[DFT (PBEsol)] ZnHgSeTe [P3m1, trigonal], -1.5% (001) biaxial strain: computed band-gap energy = 0.00 eV
[r2SCAN meta-GGA] Fe₅GaAl₂ [I4/mmm, tetragonal], neutral iron vacancy defect (next to 8 Fe), pure-element reservoirs, 32-atom supercell (remark: doubtful: it relaxed to a cell whose proportions differ from the given one's by over 8%): energy of formation = 2.09 eV
[r²SCAN+U] delafossite cuprous ferrite: mass per unit volume = 5.50 g/cm³, E_compound − E_competing phases = 12 meV atom⁻¹; vs experimental value: density = 5.503 g/cm³ (delafossite, calculated from lattice constants, X-ray cell)
[DFT (PBEsol)] YCdCu [I4mm, tetragonal]: average volume per atom = 20.0 A^3/atom
[r2SCAN meta-GGA] Cu2Ge [Pnma]: CIE 1976 lightness = 87, a* = 2, CIELAB yellow-blue coordinate b* = 7, CIELAB chroma C* = 7
[r²SCAN+rVV10 with HSE06 band edges] Cu₂HgSnTe₂Se₂ [C2, monoclinic], antimony-on-tin substitution, at the chemical potential limit most favorable to the defect (remark: further charges may be stable): energy of defect formation with the Fermi level at the gap centre = 0.54 eV
[r²SCAN+rVV10 shifted to the HSE06 gap] Ba₂BiInS₅ [Cmc2₁, orthorhombic]: computed optical absorption onset relative to Eg = 0.58 eV, photon energy hν at the 10 per micron onset of direct absorption = 3.46 eV, α_direct at λ = 589 nm = 0.00 per μm, theoretical maximum power conversion efficiency of a 0.5 μm thick solar cell from direct absorption = 5.1 %
[DFT (PBEsol)] Au₄Si [I4̄2m, tetragonal], -4.5% strain along [110], no Poisson relaxation: lowest q = 0 optical phonon frequency ν_opt (minus sign if imaginary) = 36.75 cm⁻¹
[r2SCAN meta-GGA] ScZrGe₂ [P2/c, monoclinic]: Bader volume averaged over Sc sites = 11.7 Å3, Bader volume averaged over Zr sites = 15.9 Å3, Bader volume averaged over Ge sites = 24.1 Å3
[rev-vdW-DF2] cubic iron germanide: spin contribution to the Fe magnetic moment = 1.12 Bohr magnetons; vs experimental value: ordered moment = 1 μB (for Fe)
[PBEsol+DMFT at 600 K with no U on the anions, paramagnetic, at long wavelengths] FeWO₃N [P1̄, triclinic], double counting: following, bands: pbesol, kelvin: 600, wavelength: 633: static electronic refractive index (DFT+DMFT) = 2.77
[r²SCAN+rVV10] SnO [Pca21]: 5s-projected electron count per Sn site in the occupied bands = 1.5, occupied Sn 5s band center relative to the valence band maximum = -4.76 eV, 5p-projected electron count per Sn site in the occupied bands = 1.3, occupied Sn 5p band center relative to the valence band maximum = -3.36 eV, 2p-projected electron count per O site in the occupied bands = 5.0, occupied O 2p band center relative to the valence band maximum = -4.12 eV
[r2SCAN meta-GGA] MnNi2Li [Fm-3m] (remark: doubtful): electronic DOS in a window of about ±0.2 eV centered on the Fermi energy = 0.434 states/eV per atom
[r²SCAN+rVV10 with HSE06 band edges] indium monosulfide [R3m, rhombohedral], nitrogen-on-sulfur substitution, 3a (0, 0, 0.29): N_unpaired (q = 0) = 1, N_unpaired (q = -1) = 0.00
[r2SCAN meta-GGA] YIrP [P2₁3, cubic], 193Ir Mössbauer parameters: Ir isomer shift δ (vs. Ir metal) = 0.70 mm/s
[r²SCAN + SOC] AgGaSeS [I2₁2₁2₁, orthorhombic], electron transport: thermoelectric power at 900 K and a carrier density of 1e+18 cm⁻³ = -397 μV K⁻¹, thermoelectric power at 900 K and a carrier density of 1e+19 cm⁻³ = -210 μV K⁻¹, thermoelectric power at 900 K and a carrier density of 1e+20 cm⁻³ = -75 μV K⁻¹